Computed values

Crystal; Symmetry; System; Theory; Remark; Result; lab value
Hf2VCN2; P3m1; -; PET-OMat-S (machine-learned potential); -; mean atomic volume 11 A^3/atom; -
rhombohedral lanthanum aluminium oxide; R-3c; temperature: 300; GGA-PBEsol; -; "relative contribution of four-phonon processes to the scattering of heat-carrying modes at 300 K, from the Boltzmann transport equation with the PBEsol functional 13 %; PBEsol BTE phonon MFP at 50% thermal conductivity accumulation at 300 K 3.3 nm"; -
RbMn2Zn2As3; P4mm; -; r2SCAN+rVV10; -; calculated energy band gap 0.4 eV; -
perchlorate of potash; Cmcm; -; r²SCAN; -; net magnetization 0.0 μB/atom; -
SrMg2N2; P-3m1; -; r2SCAN, harmonic; -; "r2SCAN wavenumber of the lowest Γ-point optical phonon (negative when imaginary) 139 cm⁻¹; maximum Γ-point phonon frequency ω_max (r²SCAN, no non-analytic term correction) 509 cm⁻¹; softest cell-doubling zone-boundary phonon in r2SCAN (imaginary frequencies given as negative) 90 cm⁻¹; largest imaginary phonon frequency (r2SCAN, given as negative, 0 if none) 0 cm⁻¹; maximum phonon wavenumber at the r2SCAN level 604 cm⁻¹; average phonon frequency ⟨ω⟩ calculated with r2SCAN 322 cm⁻¹"; -
ZnTe:Na,Cl ([Na] = 10^15.4 cm⁻³, [Cl] = 10^16 cm⁻³) grown at 475 °C with anion share 0.45; -; -; r2SCAN; -; "log10 p (cm^-3) 16.45; E_A − E_V 0.0447 eV; log10 of the compensating charge concentration in cm⁻³ 15.87; supersaturation Δμ 0.317 eV"; -
InGaS2; R3m; isolated sheet, 2-layer stack; PBE+D3(BJ); -; cleaving energy 0.3 J/m2; -
Ag3Sn2Sb; P63/mmc; -; r²SCAN; -; "⟨σ_abs⟩/V over the 700–1350 nm band for a small sphere in H₂O 2.3 μm² per μm³; ⟨σ_abs⟩/V over the 400–700 nm band for a small sphere in H₂O 12.0 μm² per μm³"; -
K4Cu2Sb3Te8; P-3m1; -; r²SCAN; -; mean atomic volume 33 A^3/atom; -
O3-sodium chromium oxide; -; -; r2SCAN+U+rVV10; -; "crystal density 4.42 g/cm3; signed distance to the hull of all other phases (positive above) -166 meV atom⁻¹"; -
Cs2RhTlH6; Fm-3m; -; r²SCAN; -; m_e* 0.52 m0; -
K2S3O10; C2; -; r²SCAN; -; "crystal density 2.37 g/cm3; E_coh 4.23 eV per atom"; -
HgSiO3; R-3; -; r²SCAN; -; m_e* 0.22 m0; -
Ag5Ta2Nb3S10; R3m; -; r2SCAN+rVV10; -; "crystal density 6.95 g/cm3; E_coh 5.09 eV per atom; total DOS at the Fermi energy 0.05 per eV per atom"; -
WMoS2Se2; P-6m2; under uniaxial strain of -2% in the [1-100] direction; HSE06@PBE; -; calculated energy band gap 1.3 eV; WMoS2Se2 (alloy, P63/mmc): optical gap 1.74 eV (nanostructure, UV-Vis absorbance)
Mg5PbBi2; R-3m; -; PET-OMAD, quasi-harmonic to first order (on a structure that the potential relaxed and DFT didn't); -; "orientationally averaged coefficient of linear thermal expansion α at 300 K from a machine-learned interatomic potential 18.5 ppm/K; Grüneisen parameter γ at 300 K (MLIP) 1.41; axial thermal expansivity along a at T = 300 K using a machine-learned force field 29.6 ppm/K; coefficient of thermal expansion in the b direction at 300 K calculated with a machine learning interatomic potential 29.6 ppm/K; MLIP-predicted c-axis CTE at 300 K -3.9 ppm/K"; -
beta-PtI2; P21/c; -; r2SCAN+rVV10; -; "crystal density 7.68 g/cm3; E_coh 3.18 eV per atom"; "density 7.65 g/cm³; PtI2 (phase not stated): cohesive energy 2.87 eV per atom (heats of formation)"
NbOI2; C2; -; r2SCAN+rVV10; -; m_e* 0.87 m0; -
ScInN2; P-4m2; -; PET-OMAD-S (machine-learned potential); -; "elastic stiffness c44 55.08 GPa; ν (Hill average) 0.357; longitudinal sound speed in the polycrystalline material 6.077 km/s; isotropic aggregate V_S 2.866 km/s; Debye temperature from elastic constants 390.7 K"; -
Ba6CdSn3Nb2O18; P-3m1; -; HSE06 with spin-orbit coupling where it matters, averaged at 300 K; -; direction-averaged hole mass from HSE06 2.68 m0; -
KBr; Pm-3m; at 4 GPa; GGA-PBEsol; -; static dielectric constant 6; KBr (B1, Fm-3m) at ambient pressure: static permittivity 4.9 (at 100 Hz to 10 GHz)
zinc blende mercury(II) selenide; F-43m; -; GGA-PBEsol; -; mean atomic volume 29 A^3/atom; volume 28.07 Å³/atom (diffraction)
Mg6AuSb2; P63/mcm; -; r²SCAN; -; "crystal density 4.62 g/cm3; signed distance to the hull of all other phases (positive above) 439 meV atom⁻¹; E_coh 2.13 eV per atom; total DOS at the Fermi energy 0.43 per eV per atom"; -
GeSb2O6; P312; spin-unpolarized; r2SCAN+rVV10; -; formation energy from the elements -1.6 eV per atom; -
Pd2As; P-62m; -; r²SCAN; -; "crystal density 10.19 g/cm3; signed distance to the hull of all other phases (positive above) 14 meV atom⁻¹; E_coh 4.05 eV per atom; total DOS at the Fermi energy 0.54 per eV per atom"; density 10.44 g/cm³ (β, Fe2P type (C22), X-ray density)
K2CdSnS4; I-4; -; a fit to the RPA's screening (on r2SCAN's bands); -; inverse screening length 1.18 Å⁻¹; -
Mn2ZnGa; I4/mmm; -; r²SCAN; -; formation energy from the elements -0.2 eV per atom; -
LaYIr4; F-43m; -; r²SCAN; -; net magnetization 0.0 μB/atom; -
Cs4(N3)3Br; P4/mbm; -; HSE; -; calculated minimum direct energy gap 5.31 eV; -
TiMoH3; Cmme; -; r²SCAN; -; mean atomic volume 8 A^3/atom; -
(001)-oriented Cs2Pt2Sn surface; Immm; -; GGA-PBE; -; work function 1.2 eV; -
MoSi2-type Ti2Pd; -; biaxially strained by -0.75% in the (001) plane; MEAM (force field); doubtful: it relaxed to a cell whose proportions differ from the given one's by over 8%; mean atomic volume 16 A^3/atom; unstrained Ti2Pd (I4/mmm): volume 16.00 Å³/atom (diffraction)